Simulation summary

At the DFT-r2SCAN level, Co2TaB3 (space group Pnma) shows a resistivity times mean free path along worst axis of 22.6 ×10⁻¹⁶ Ω m² and a spin polarisation of current of 35 %.
At the DFT-r2SCAN level, PdNiTe2 (space group P-1) shows a mean Bader charge (Ni) of 0.06 e, a mean Bader charge (Pd) of -0.14 e and a mean Bader charge (Te) of 0.04 e.
At the r²SCAN+rVV10 level, Nb2S2IBr (space group Imm2) shows an electron effective mass of 1.40 m_e.
At the DFT-r2SCAN level, Ti3B2C2 (space group R-3m) shows a phonon-limited resistivity at 300 K along the best direction in r2SCAN of 8.92 μΩ cm, a ratio of the highest to the lowest resistivity by direction in r2SCAN of 1.04, a phonon-limited resistivity at 77 K by Ziman's formula in r2SCAN of 0.26 μΩ cm, a rise of the phonon-limited resistivity with temperature at 300 K in r2SCAN of 0.558 % per K, a Drude lifetime of the electrons at 300 K in r2SCAN of 36.7 fs and a plasma energy in r2SCAN of 3.82 eV.
At the DFT-r2SCAN level, In2SrO4 (space group Fd-3m) shows a volume of 15.2 Å³/atom. When In2SrO4 (Pnma) is measured, the volume is 13.10 Å³/atom (diffraction).
At the DFT-r2SCAN level, MgNiPt2 (space group Cmmm) shows a sizes of spin moments (with spin-orbit coupling, Ni) of 0.87 μB, a sizes of spin moments (with spin-orbit coupling, Pt) of 0.16 μB and a net spin moment (with spin-orbit coupling) of 1.09 μB per formula unit.
According to DFT (LDA), Fe on the S site (Fe_S) in GaS (space group R-3m) (1 out of 26) (remark: doubtful: the run may have ended in a false, metastable or unconverged electronic or spin state) has a largest spin moment on one atom of 2.601 μB.
According to r²SCAN+rVV10, R-3 CrGeTe3(0001) on P42/mmc PtS(100) has a work of separation of 0.93 J/m², a shortest distance across of 2.34 Å and an interface dipole of -0.19 eV.
According to r²SCAN+U+rVV10 shifted to the HSE06 gap, MnMgCsBr5 (space group C2/c) has a refractive index at 589 nm (at 15° from a) of 1.79, a refractive index at 589 nm (along b) of 1.81 and a refractive index at 589 nm (at 35° from c) of 1.83.
According to DFT-HSE06, 2H-Si0.5Ge0.5 has a calculated band gap of 1.01 eV. Experiment gives Si0.5Ge0.5 (alloy, amorphous) an optical gap of 1.45 eV (film, hydrogenated a-Si,Ge:H, about 50 at.% Ge, glow discharge, Tauc plot).
At the DFT-HSE06 level, TiCaNaCl6 (space group C2/c) shows a calculated least direct gap of 2.72 eV.
According to DFT-r2SCAN, MgRh2Bi2 (space group Pmmn) has a magnetisation of 0.040 T and a spin polarisation at Fermi level of 4 %.
According to DFT-r2SCAN, SnMgO3 (space group Pnma) has a formation energy of -2.24 eV/atom.
At the DFT-r2SCAN level, IrMnCaSi2 (space group I-4m2) shows a nearest neighbours (Ir–Si) of 2.41 Å, a nearest neighbours (Mn–Si) of 2.41 Å and a nearest neighbours (Ca–Si) of 3.08 Å.
According to DFT-r2SCAN, Au5Ag5Mg2 (space group C2/m) has a mean Bader basin volume (Mg) of 5.8 Å³, a mean Bader basin volume (Ag) of 18.0 Å³ and a mean Bader basin volume (Au) of 21.3 Å³.
According to DFT-HSE06, OsYBa2O6 (space group Fm-3m) has a calculated band gap of 1.90 eV.
According to DFT-r2SCAN, Zn3Cu2Ca4 (space group C2/m) has a mean Bader charge (Ca) of 1.23 e, a mean Bader charge (Cu) of -1.04 e and a mean Bader charge (Zn) of -0.95 e.
At the r²SCAN+rVV10 level, Sb4SiTe7 (space group P-3m1) shows an elastic constant (C11) of 83.2 GPa, an elastic constant (C12) of 18.5 GPa, an elastic constant (C13) of 19.8 GPa, an elastic constant (C33) of 38.9 GPa, an elastic constant (C44) of 24.1 GPa and an elastic constant (C14) of 11.6 GPa.
According to r²SCAN with HSE06 band edges, a native Ge interstitial (Ge_i) in pseudowollastonite-type BaGeO3 (growth conditions most conducive to defect formation) (remark: further charges may be stable) has a formation energy with Fermi level at valence band top (charge +4) of -7.24 eV, a formation energy with Fermi level at valence band top (charge +3) of -5.28 eV, a formation energy with Fermi level at valence band top (charge +2) of -4.55 eV, a formation energy with Fermi level at valence band top (charge +1) of -0.66 eV, a formation energy with Fermi level at valence band top (charge 0) of 3.29 eV and a formation energy with Fermi level at valence band top (charge -1) of 7.89 eV.
According to r²SCAN with HSE06 band edges, S on the F site (S_F) in PtZnF6 (space group R-3) has an emission width at 300 K (hole capture at charge -1) of 0.44 eV.
At the r²SCAN+rVV10, from the Fermi surface level, Ba3P (space group P-31m) shows a mean plasma frequency of 1.93 eV.
According to DFT-r2SCAN, CaPdPt2O6 (space group Cmmm) has a mean electronic permittivity of 8.98.
At the DFT-r2SCAN level, Hg3NaK4F12 (space group Im-3m) shows a field gradient Vzz (K) of -0.62 ×10²¹ V/m², a field gradient's asymmetry (K) of 0.00, a quadrupole coupling size (K) of 0.899 MHz, a highest NQR line (K) of 0.450 MHz and a field gradient Vzz (Na) of 0.00 ×10²¹ V/m².
At the DFT-r2SCAN level, In6S7 (space group Pmmn) shows a density of 3.61 g/cm³, an energy above competing phases of 70 meV/atom and a cohesive energy of 3.36 eV/atom.